First-principles data

We ran r2SCAN on Cu3AgCd2Si2Se4Te4 [No. 5] and found that its theoretical smallest direct gap is 0.515 eV.
When the Ni_{Sc} defect in ScAsS3 [No. 62] is calculated with r²SCAN+rVV10 with HSE06 band edges, the emission width at 300 K (electron capture at charge +1) is 0.40 eV.
When Hf3Ni2Rh2As4 [No. 6] is calculated with r2SCAN, the bulk modulus is 154 GPa.
We ran LAK on HgIn2Te4 [No. 121] and found that its formation energy is -0.39 eV/atom.
We ran r2SCAN on Ag5Hg4P8Cl5 [No. 12] and found that its energy above hull is 0.0 meV/atom, its cohesive energy is 2.64 eV/atom, its density is 6.00 g/cm³ and its formation energy with spin-orbit coupling is -0.380 eV/atom.
When the (001) Cs2PaF7 surface [No. 15] (7.0 Å thick) is calculated with PET-MAD-S 1.6 (machine-learned potential), the surface energy is 0.21 J/m2.
We ran r²SCAN with HSE06 band edges on the N_{Al} defect in rocksalt AlN and found that its unpaired electrons (charge +2) is 0.00, its unpaired electrons (charge +1) is 1, its unpaired electrons (charge 0) is 0.00, its unpaired electrons (charge -2) is 0.00, its unpaired electrons (charge -3) is 1 and its unpaired electrons (charge -4) is 0.00.
When C14H14S2 [No. 14] is calculated with r²SCAN+rVV10, the mean Bader charge (C) is -0.07 e, the mean Bader charge (H) is 0.06 e and the mean Bader charge (S) is 0.07 e.
We ran r²SCAN+U+rVV10 on LiMnIn2Cl5 [Cmc21] and found that its quadrupole coupling size (Mn) is 8.82 MHz and its highest NQR line (Mn) is 2.49 MHz.
When TaN(10-10) (P-62m)/trigonal BaZnO2(0001) is calculated with r²SCAN+rVV10 (remark: this method failed a lab check: work of separation), the work of separation is 3.43 J/m².
We ran r2SCAN on RbBrO4 [No. 62] and found that its electronic permittivity is 2.34, its ionic permittivity is 3.45, its refractive index is 1.53, its birefringence is 0.002, its reflectance below the gap is 0.044 and its electronic polarisability is 8.02 Å³ per formula unit.
We ran r²SCAN+rVV10 on UHSBr [No. 160] and found that its sizes of spin moments (with spin-orbit coupling, U) is 1.51 μB and its net spin moment (with spin-orbit coupling) is 1.88 μB per formula unit.
When Ca2Fe2Ge2N [No. 12] is calculated with MACE-MPA-0 (machine-learned potential), the volume is 16.6 Å³/atom.
We ran PBEsol on Ti7Ni [No. 139] and found that its volume is 15.5 Å³/atom.
We ran HSE06 on InBr [No. 225] and found that its volume is 37.7 Å³/atom. Experiment gives InBr (Cmcm) a volume of 32.67 Å³/atom (diffraction).
We ran PET-OMAD-S (machine-learned potential) on Ca4MgSe5 [No. 166] and found that its formation energy is -1.88 eV/atom.